Computed values

Within r2SCAN meta-GGA, LaRhTeO6 (P-31c, no. 163) (300 K) is found to have a frequency at which the normalised accumulated lattice thermal conductivity reaches 50% of 74 1/cm and a frequency at which the normalised accumulated lattice thermal conductivity reaches 90% of 254 1/cm.
Within EAM (force field), Ni4PdPt3 (I4/mmm) (remark: without LO-TO splitting) is found to have an ω_max(Γ) of 266 1/cm.
La3Si2O7Cl3 (P21) was studied in r2SCAN meta-GGA, where its m*_h,b equals 6.3 m_0, its effective mass of holes at an angle of 15° to [10−1] equals 7.1 m_0 and its effective mass of holes at an angle of 8° to [101] equals 9.5 m_0.
HfZr2PtSe8 (Pm, no. 6) was studied in rev-vdW-DF2, where its cell volume per atom equals 24 Å³ per atom.
Within r2SCAN meta-GGA, Zr4NbC5 (I4/mmm) is found to have an intensity reflection coefficient at 450 nm of 40 %, an intensity reflection coefficient at 550 nm of 44 %, an intensity reflection coefficient at 633 nm of 44 % and an intensity reflection coefficient at 650 nm of 44 %.
Within r2SCAN meta-GGA, La2Pd3Ga4Sn (P-4m2, no. 115) is found to have a single-crystal elastic constant C11 of 139 GPa, a single-crystal elastic constant C12 of 64.2 GPa, a single-crystal elastic constant C13 of 85.4 GPa, a single-crystal elastic constant C33 of 143 GPa, a single-crystal elastic constant C44 of 35.6 GPa and a single-crystal elastic constant C66 of 17.0 GPa.
RbIO3 (rubidium iodate) (Pmn21, no. 31) was studied in r2SCAN meta-GGA, where its cell volume per atom equals 19 Å³ per atom. Measurements on RbIO3 (Pm-3m) find a volume of 18.47 Å³/atom (diffraction).
Cu2Ga2Te3S (C2, no. 5) was studied in r2SCAN+rVV10 and r2SCAN, where its strongest infrared line wavenumber equals 309 1/cm, its highest infrared intensity among the vibrational modes equals 511 km/mol, its ΣI_IR equals 1367 km/mol and its highest longitudinal-optic (LO) polar mode frequency equals 329 1/cm.
KVBrCl5 (Imm2) was studied in PET-MAD-S 1.6 (machine-learned potential), where its bulk modulus B equals 11 GPa.
Conduction electrons in Y4Si2O7S3 (I41/amd, no. 141) was studied in r2SCAN+SOC, where its thermopower S with 1e+18 carriers/cm³ at 900 K equals -655 uV/K, its thermopower S with 1e+19 carriers/cm³ at 900 K equals -456 uV/K and its thermopower S with 1e+20 carriers/cm³ at 900 K equals -258 uV/K.
Within r2SCAN+U, CaCu3Mn3RuO12 (R-3) is found to have a cell volume per atom of 10 Å³ per atom.
Within PBEsol+SOC, YTiPt6 (P4/mmm, no. 123) is found to have an electron-phonon resistivity at 300 K of 22 μΩ cm.
Within sX-LDA, the (110) surface of IrRhAl2 (Fm-3m, no. 225) (10.5-Å-thick slab) is found to have a D(E) averaged from about 0.2 eV below to about 0.2 eV above E_F of 0.311 states/eV per atom.
La2TiPd3As4 (P-4m2, no. 115) was studied in r2SCAN meta-GGA, where its magnetization equals 0.072 T and its spin polarisation at the Fermi level equals 50 %.
Within GGA-PBEsol, Sc2V5Co6Sb7 (I-4m2, no. 119) is found to have a mass density of 7.59 g/cm^3, a decomposition energy ΔE_d (compound minus competing phases) of 70 meV per atom and a DOS at E_F of 0.90 per eV per atom.
Within DFT-LDA, the (10-1) surface of MnB4 (manganese tetraboride) (P21/c, no. 14) (non-spin-polarized) is found to have a specific surface energy of 2.3 J m⁻².
The (100) surface of NpAl4 (Imma) (6.6 Å film) was studied in SOGGA (remark: not the ground state), where its maximum local spin moment equals 3.903 μ_B.
Within r2SCAN+U, Ba3Ce2O5F2 (I4/mmm) is found to have an energy above the convex hull of 106 meV per atom and a mass density of 5.57 g/cm^3.
La3Pd3Ga8 (Immm, no. 71) was studied in r2SCAN meta-GGA, where its absorptive part of the interband relative permittivity at 0.5 eV equals 32, its absorptive part of the interband relative permittivity at 0.75 eV equals 29, its absorptive part of the interband relative permittivity at 1 eV equals 33, its absorptive part of the interband relative permittivity at 1.25 eV equals 32, its absorptive part of the interband relative permittivity at 1.5 eV equals 33 and its absorptive part of the interband relative permittivity at 2 eV equals 30.
the junction between InxAl1−xN (x = 0.125) and aluminum nitride on a (10−10) AlN substrate was studied in HSE06+SOC, where its CBO (second layer − the first layer) equals 0.790 eV, its calculated energy gap of the first layer equals 4.61 eV and its calculated energy gap of the second layer equals 5.64 eV.
Hf2Pt3Pd3 (P63/mmc, no. 194) was studied in r2SCAN meta-GGA, where its D(E) averaged from about 0.4 eV below to about 0.4 eV above E_F equals 0.159 states/eV per atom.
AgGa2Br8 (C2/m, no. 12) was studied in r2SCAN+rVV10, where its magnetic moment equals 0.0 Bohr magnetons per atom.
Within r2SCAN meta-GGA, Sc2Mn4Zn3C3 (C2/c, no. 15) is found to have a first-neighbor distance r(Mn–C) of 1.95 Å, a first-neighbor distance r(Sc–C) of 2.27 Å and a distance between nearest zinc atoms of 2.58 Å.
C11H21NO4 (P21) was studied in r2SCAN+rVV10, where its bulk modulus B equals 13 GPa.
Within r2SCAN+rVV10, the (001) surface of ordered GeSe0.875S0.125 (P-1, no. 2) (terminated by 4 Ge over Se3S, from the bulk band edges) is found to have a surface electron affinity χ of 3.8 eV.
Within r2SCAN meta-GGA, UScC2 (R-3m) is found to have a largest site-resolved magnetic moment of 0.82 μ_B, a magnetization of 0.00 T, a magnitude of the spin polarization at the Fermi level of 0.00 % and a FM stabilisation energy against the most favourable competing order of -8 meV per magnetic atom.
Li2GeMoN4 (I-4) was studied in HSE06 hybrid DFT, where its lowest optical phonon frequency at Γ (imaginary shown as negative) equals 248.9 1/cm.
La6Bi3SbSe2 (C2/m, no. 12) was studied in r2SCAN+rVV10, where its ΔE_f equals -1.7 eV/atom.
non-crystalline silicon magnesium oxynitride (Si0.87Mg0.13O0.267N1.069) was studied in r2SCAN with HSE06's shift (remark: a learned potential made the glass), where its calculated Tauc optical gap equals 4.868 eV and its refractive index n at λ = 633 nm equals 1.918.
EuAuSb (P63/mmc, no. 194) was studied in r2SCAN+rVV10, where its abs. cross section per particle volume (small sphere in water, 400–700 nm) equals 14 μm²/μm³ and its abs. cross section per particle volume (small sphere in water, 700–1350 nm) equals 3.5 μm²/μm³.
Ba2TeO5 (C2, no. 5) was studied in r2SCAN meta-GGA, where its static dielectric constant κ equals 8.
KZr2Se4 (Cmcm, no. 63) was studied in r2SCAN+rVV10 (remark: the magnetic order is undecided), where its largest site-resolved magnetic moment equals 0.14 μ_B, its magnetization equals 0.03 T and its magnitude of the spin polarization at the Fermi level equals 47 %.